DFT results

* CsCdGaF6 (cesium cadmium gallium fluoride) (space group Imma): r²SCAN electron effective mass for density of states calculations 0.53 mₑ, conduction band effective density of states N_c at room temperature 9.5e+18 cm^-3, energy separation between the two lowest conduction bands 3.11 eV, effective hole mass 2.8 mₑ, DOS effective mass m*_DOS (holes) 3.6 mₑ, effective density of states at the valence band edge at room temperature 1.7e+20 cm^-3
* monolayer MoSe2 on Pt(100): r2SCAN+rVV10 unrelaxed work of adhesion 1.47 J/m2, monolayer–substrate separation 2.38 angstrom, contact work function 5.79 eV, ΔE_vac on adding the sheet -1.05 eV
* amorphous Ga52Si28W20 oxide: r2SCAN+rVV10 (remark: a learned potential made the glass; the cells have voids; this method failed its lab check; its conductivities tend to be low) Allen-Feldman thermal conductivity at 100 K 0.321 W/m-K, Allen-Feldman thermal conductivity at 150 K 0.410 W/m-K, Allen-Feldman thermal conductivity at 200 K 0.467 W/m-K, Allen-Feldman thermal conductivity at 250 K 0.506 W/m-K, Allen-Feldman thermal conductivity at 400 K 0.576 W/m-K, Allen-Feldman thermal conductivity at 500 K 0.600 W/m-K
* Cu2ZnSiSe2Te2 (space group Fmm2): PET-OMAD-S (machine-learned potential) incompressibility 62 GPa
* Sn2P2Se6 (space group P2_1/c), hole self-trapping: r2SCAN+rVV10 (remark: no self-trapped carrier was found) trapping energy 0.00 eV
* MgTa2O6 (magnesium tantalum oxide) (space group Pbcn), F dopant on an O site (FO), Wyckoff position 8d at (0.08, 0.12, 0.59): r2SCAN with HSE06 band edges (1+/0) CTL above the VBM 4.35 eV, (1+/0) CTL below the CBM 1.41 eV
* Pd4CuH2 (space group C2/m): r²SCAN shear modulus 38 GPa, elastic modulus (E) 106 GPa
* 4H-SiC (space group P6_3mc), C interstitial adjacent to N in an interstitial position (C_{i}–N_{i}): HSE06 (remark: shallow levels aren't counted) max. stable charge state 1 e, lowest stable charge state -1 e
* Zr4C2Bi (space group R-3m): r²SCAN real relative permittivity (n² − k²) at 633 nm -3.2, imaginary part of the dielectric function at 633 nm 15
* C20H16N2O8 (space group P-1): r2SCAN+rVV10 convex hull distance ΔE_hull 232 meV per atom, E_coh per atom 5.21 eV atom⁻¹, crystallographic density D_x 1.59 g/cm^3
* Sc-Mg-Zr compound ScMgZr (space group P4/nmm): r²SCAN R at λ = 450 nm 56 %, R at λ = 550 nm 60 %, R at λ = 633 nm 59 %, R at λ = 650 nm 59 %
* rock-salt HgSe (space group Fm-3m): r²SCAN incompressibility 67 GPa [lab value: HgSe (F-43m): bulk modulus 51.66 GPa (ultrasonic elastic constants)]
* Tl2Ag3(PO4)3 (space group C2/c): r²SCAN single-crystal elastic constant C44 28.0 GPa, single-crystal elastic constant C55 26.8 GPa, single-crystal elastic constant C66 19.8 GPa, single-crystal elastic constant C15 17.1 GPa, single-crystal elastic constant C25 9.6 GPa, single-crystal elastic constant C35 7.3 GPa
* Sm2Re3Si5 (space group P4/mnc): r²SCAN 5d orbital population per Sm atom (occupied states) 2.4, occupied Sm 5d band center relative to the Fermi level -2.93 eV, 5d orbital population per Re atom (occupied states) 6.2, occupied Re 5d band center relative to the Fermi level -2.73 eV, 3p orbital population per Si atom (occupied states) 2.7, occupied Si 3p band center relative to the Fermi level -3.96 eV
* Fe-V-Sn compound Fe2VSn (space group Fm-3m): r²SCAN shear modulus 76.5 GPa, elastic modulus (E) 196 GPa, Poisson ratio 0.28, crystallographic density D_x 8.49 g/cm^3, inverse volume compressibility 152 GPa, elastic anisotropy (universal index) 0.52
* MgZn6S6Se (space group R3m), +1% (0001) biaxial strain: GGA-PBEsol average volume per atom 20 Å^3/atom
* RbBe2P3O10 (space group C2/c), 300 K: r²SCAN lattice thermal conductivity κ_L of an individual 100 nm crystallite along the a axis 2.9 W/m-K, lattice thermal conductivity along the b axis within a single 100 nm grain 1.9 W/m-K, c-axis κ_ph within one 100 nm crystallite 1.6 W/m-K
* BaMnTeO6 (space group P312): r2SCAN+U single-crystal elastic constant C11 215 GPa, single-crystal elastic constant C12 93.9 GPa, single-crystal elastic constant C13 56.1 GPa, single-crystal elastic constant C33 130 GPa, single-crystal elastic constant C44 37.8 GPa, single-crystal elastic constant C15 -17.4 GPa
* Cu2CdGeSe4 (space group Pc): r²SCAN shortest Cu–Se bond length 2.40 angstrom, shortest Ge–Se bond length 2.40 angstrom, shortest Cd–Se bond length 2.64 angstrom
* VMoNbS6 (vanadium molybdenum niobium sulfide) (space group Cm), 2D sheet, layer number N = 1: rVV10 cleavage energy 0.5 J/m2
* ThNI (space group P4/nmm): rVV10 computed direct band gap 2.581 eV
* NaLa2(CO3)3F (space group P-6m2), free carriers (electrons): r2SCAN+SOC (remark: The electrons are so heavy that they may hop rather than move in bands, which the calculation assumes) absolute Seebeck coefficient S(T = 300 K) at doping level N = 1e+18 cm⁻³ -655 uV/K, absolute Seebeck coefficient S(T = 300 K) at doping level N = 1e+19 cm⁻³ -457 uV/K, absolute Seebeck coefficient S(T = 300 K) at doping level N = 1e+20 cm⁻³ -262 uV/K, absolute Seebeck coefficient S(T = 300 K) at doping level N = 1e+21 cm⁻³ -91 uV/K
* In2Po3 (space group Imm2): r2SCAN+rVV10 shortest In–Po bond length 2.84 angstrom
* scheelite-type SmAsO4: r²SCAN (remark: 4f levels left out) computed band-gap energy 5.0 eV
* Ru-Cu compound Ru2Cu (space group P-6m2): LDA (remark: doubtful: it includes the strain energy of another functional's geometry) E_f 0.2 eV atom⁻¹
* Zn5TeSe4 (space group I-4m2), vacant Zn site (VZn), 4e (0, 0, 0.19), under optimal growth conditions for forming this defect: r2SCAN with HSE06 band edges (remark: further charges may be stable) charge-state +2 formation energy (E_F at the VB maximum) 1.88 eV, charge-state -1 formation energy (E_F at the VB maximum) 1.94 eV, charge-state -2 formation energy (E_F at the VB maximum) 3.13 eV
* CsTmZnSe3 (space group Cmcm), Se vacancy, site 8f at 0 0.38 0.56: r2SCAN+rVV10 with HSE06 band edges (remark: further charges may be stable) zero-phonon line for electron capture in charge state +1 1.88 eV, structural relaxation energy after a defect of charge +1 captures an electron 0.83 eV, average vibrational quantum for electron capture by a centre of charge +1 16 meV, S (Huang–Rhys, lower bound) for e⁻ capture at q = +1 51.9, classical energy barrier to non-radiative electron capture by the defect in charge state +1 0.33 eV, photoluminescence peak energy for radiative recombination of a conduction-band electron with the defect in charge state +1 1.04 eV
* Na4ScSbO6 (space group C2), 600 K: r²SCAN phonon frequency below which 50% of the heat is carried 71 cm⁻¹, phonon frequency below which 90% of the heat is carried 255 cm⁻¹
* Hf-Pd-Au-Al compound HfPdAuAl (space group F-43m), spin-restricted: r²SCAN incompressibility 164 GPa
* Ba4AgTa3O12 (space group Im-3m): r2SCAN+SOC magnitude of the valence-band spin splitting 0.00 meV, valence-band spin-splitting constant 0.00 eV Å, spin-orbit split-off energy of the conduction band 0.30 eV, spin splitting of the conduction band 0.00 meV, conduction band spin splitting parameter α_c 0.00 eV Å
* In(101) on TiSi2(001) (C54 structure): r2SCAN+rVV10 interface separation energy 1.59 J/m2, interfacial work of adhesion (bounded above by 2γ of the metal) 1.03 J/m2, contact angle θ 0 degrees, equilibrium interfacial distance d_0 2.45 angstrom
* ScZrCr4 (space group I-4m2): r²SCAN average Sc Bader charge 1.41 e, average Zr Bader charge 1.00 e, average Cr Bader charge -0.60 e